First-principles data

Calculations on TlAgCu2Br4 (space group I222, orthorhombic) with r²SCAN+rVV10 yield a mean Bader charge (Tl) of 0.70 e, a mean Bader charge (Ag) of 0.49 e, a mean Bader charge (Cu) of 0.46 e and a mean Bader charge (Br) of -0.53 e.
Calculations on UZr4N5 (space group I4/m, tetragonal) with HSE06 hybrid DFT yield a sizes of the largest moments within atomic spheres (U) of 1.16 μB.
Calculations on VCrZn4 (space group F-43m, cubic) with r2SCAN meta-GGA yield a field gradient Vzz (V) of 0.00 ×10²¹ V/m², a field gradient Vzz (Cr) of 0.00 ×10²¹ V/m², a field gradient Vzz (Zn) of 1.25 ×10²¹ V/m², a field gradient's asymmetry (Zn) of 0.00, a quadrupole coupling size (Zn) of 3.68 MHz and a highest NQR line (Zn) of 1.10 MHz.
With SevenNet-l3i5 (machine-learned potential), we obtain for TiGe (space group Imm2, orthorhombic) (in the unit cell of SnGe) a lowest optical phonon at the zone centre (negative if imaginary) of -45.94 cm⁻¹.
Calculations on Y4SnC2S (space group P-6m2, hexagonal) with r2SCAN meta-GGA yield an interband ε2 (0.5 eV) of 0.68, an interband ε2 (0.75 eV) of 0.31, an interband ε2 (1 eV) of 5.2, an interband ε2 (1.25 eV) of 11, an interband ε2 (1.5 eV) of 17 and an interband ε2 (2 eV) of 9.0.
With r²SCAN+rVV10, we obtain for BaLa3S4 (space group P63/mmc) a colour CIELAB (L*) of 45, a colour CIELAB (a*) of 26, a colour CIELAB (b*) of 3 and a colour CIELAB (C*) of 27.
Calculations on silicon (space group C2/m, monoclinic) ((010) plane strained biaxially by +2.4%) with DFT-LDA yield a lowest optical phonon at the zone centre (negative if imaginary) of 90.45 cm⁻¹.
With r2SCAN meta-GGA, we obtain for Mg2MoRh5B2 (space group P4/mbm, tetragonal) a resistivity times mean free path along worst axis of 30.8 ×10⁻¹⁶ Ω m².
Calculations on HgCd2O3 (space group R-3m) with r2SCAN meta-GGA yield a magnetic moment of 0.0 μB per atom.
Calculations on Ba2In6Sn3 (space group P-62m, hexagonal) with r2SCAN meta-GGA yield a field gradient Vzz (Ba) of -3.52 ×10²¹ V/m², a field gradient's asymmetry (Ba) of 0.00, a quadrupole coupling size (Ba) of 20.1 MHz, a highest NQR line (Ba) of 10.0 MHz, a field gradient Vzz (Sn) of 11.2 ×10²¹ V/m² and a field gradient's asymmetry (Sn) of 0.89.
With HSE06 hybrid DFT, we obtain for double perovskite Y2NiRuO6 a calculated least direct gap of 1.89 eV.
Calculations on CaGd2Te4 (space group P2/m, monoclinic) with HSE06 hybrid DFT yield a calculated least direct gap of 1.22 eV and a calculated band gap with spin-orbit coupling of 0.96 eV.
Calculations on La4Bi2N (space group I4/mmm, tetragonal) with r²SCAN+rVV10 yield an electrons per atom (filled shells, La 5d) of 1.9, a band centre from the Fermi level (filled shells, La 5d) of -2.19 eV, an electrons per atom (filled shells, La 4f) of 0.2, a band centre from the Fermi level (filled shells, La 4f) of -1.96 eV, an electrons per atom (filled shells, Bi 6s) of 1.6 and a band centre from the Fermi level (filled shells, Bi 6s) of -11.04 eV.
Calculations on R-Nb2O5 (space group C2/m) with r2SCAN meta-GGA yield an electrons per atom (filled shells, Nb 4d) of 2.5, a band centre from the valence band top (filled shells, Nb 4d) of -3.73 eV, an electrons per atom (filled shells, O 2p) of 4.8 and a band centre from the valence band top (filled shells, O 2p) of -2.50 eV.
Calculations on Y2Cu2Sn (space group P4/mbm, tetragonal) with MS2 yield a volume of 21 Å³ per atom.
Calculations on Ca4O3F2 (space group C2/m, monoclinic) with r2SCAN meta-GGA yield an electron mass (at 16° from [101]) of 0.46 m_e, an electron mass (along b) of 0.66 m_e and an electron mass (at 3° from [10−1]) of 0.67 m_e.
With r2SCAN meta-GGA, we obtain for KCaHfSbO6 (space group F-43m) a mean Bader charge (K) of 0.83 e, a mean Bader charge (Ca) of 1.67 e, a mean Bader charge (Hf) of 2.72 e, a mean Bader charge (Sb) of 3.15 e and a mean Bader charge (O) of -1.39 e.
Calculations on Ca3Rh7Ga2 (space group R-3m, rhombohedral) with r2SCAN meta-GGA yield a volume of 17 Å³ per atom.
Calculations on MgBeTe2 (space group I-42d, tetragonal) with r²SCAN+rVV10 yield a lattice thermal conductivity along a at 300 K by the Boltzmann equation in r2SCAN of 15.97 W/(m K), a lattice thermal conductivity along b at 300 K by the Boltzmann equation in r2SCAN of 15.97 W/(m K), a lattice thermal conductivity along c at 300 K by the Boltzmann equation in r2SCAN of 14.19 W/(m K), a free path beyond which half of the heat is carried at 300 K by the Boltzmann equation in r2SCAN of 91.6 nm, a mean lattice thermal conductivity with one isotope of each element at 300 K by the Boltzmann equation in r2SCAN of 17.45 W/(m K) and a share of the heat-carrying phonons' scattering that is by four-phonon collisions at 300 K by the Boltzmann equation in r2SCAN of 14.0 %.
Calculations on FeCo3 (space group P-1) with r2SCAN meta-GGA yield a states at the Fermi level of 0.75 per eV per atom.
Calculations on NbMnGe (space group P-62m, hexagonal) with r2SCAN meta-GGA yield a volume of 15 Å³ per atom. As measured, NbMnGe (P-62m) has a volume of 14.94 Å³/atom (diffraction).
With vdW-DF-cx, we obtain for a (100)-oriented film of BaFeSi3 (~8 Å thick, indexed on the ordered crystal's axes, outermost Fe replaced by Cu) a work function of 3.1 eV.
Calculations on Y3Zr2N4 (space group P-3m1, trigonal) with r²SCAN+rVV10 yield an electrons outside the atoms per formula unit of 0.25.
With r2SCAN meta-GGA, we obtain for fergusonite holmium niobate (at 300 kelvin) a median free path (heat carriers) of 20 nm, a median speed (heat carriers) of 2.9 km/s and a median lifetime (heat carriers) of 5.8 ps.
With rev-vdW-DF2, we obtain for gamma-gallium(II) selenide (space group R3m, rhombohedral) a lowest optical phonon at the zone centre (negative if imaginary) of 55.59 cm⁻¹, a mean lattice thermal conductivity at 300 K of 13.89 W/(m K), a lattice thermal conductivity across the c axis at 300 K of 20.03 W/(m K), a lattice thermal conductivity along the c axis at 300 K of 1.629 W/(m K) and a mean lattice thermal conductivity at 300 K with a single isotope of each element of 14.47 W/(m K). In experiments on GaSe (P-6m2), the thermal conductivity is 16.2 W/(m K) (single crystal, in the basal plane, 300 K, read from curves of Guseinov & Rasulov 1966) and the thermal conductivity is 2 W/(m K) (single crystal, along c, 300 K, read from curves of Guseinov & Rasulov 1966). In experiments on GaSe (phase not stated), the thermal conductivity is 9 W/(m K) (in the basal plane).
With rSCAN, we obtain for ZrAuCuAl (space group F-43m, cubic) (in the unit cell of ZrNiCuAl) (remark: doubtful) a mean Fermi velocity of 6.924 10⁵ m/s.
Calculations on vanadium(V) oxide (space group P2_1/c, monoclinic) with r²SCAN+rVV10 yield a shear modulus of 33.6 GPa, a Young's modulus of 75.6 GPa, a Poisson ratio of 0.12, a density of 3.54 g/cm³, a hydrostatic bulk modulus of 33.0 GPa and a universal anisotropy index of 0.58. Experimentally, V2O5 (Pmmn) has a bulk modulus of 50 GPa. Experimentally, V2O5 (rhombic, Pmmn) has a density of 3.357 g/cm³ (291 K).
Calculations on Ba2IrSbN (space group P4/mmm, tetragonal) with r²SCAN+rVV10 yield a states at Fermi level with spin-orbit coupling of 0.29 per eV per atom.
With r²SCAN with HSE06 band edges, we obtain for a-Al2O3 with a crystalline Mo3TaN4 metal gate, with 4.5 O/nm² at the interface (remark: a learned potential made the glass; doubtful) a hole barrier of 3.226 eV.
Calculations on KV6O11 (space group P21) with r²SCAN+U yield an electron effective mass of 6.80 electron masses.
Calculations on Ti2PdPtSn2 (space group Pm) with r2SCAN meta-GGA yield a nearest neighbours (Pd–Sn) of 2.66 Å, a nearest neighbours (Ti–Pt) of 2.66 Å, a nearest neighbours (Pt–Sn) of 2.67 Å and a nearest neighbours (Ti–Pd) of 2.67 Å.
Calculations on VRuRhZn (space group F-43m, cubic) with MACE-MPA-0 (machine-learned potential) yield a volume of 14 Å³ per atom.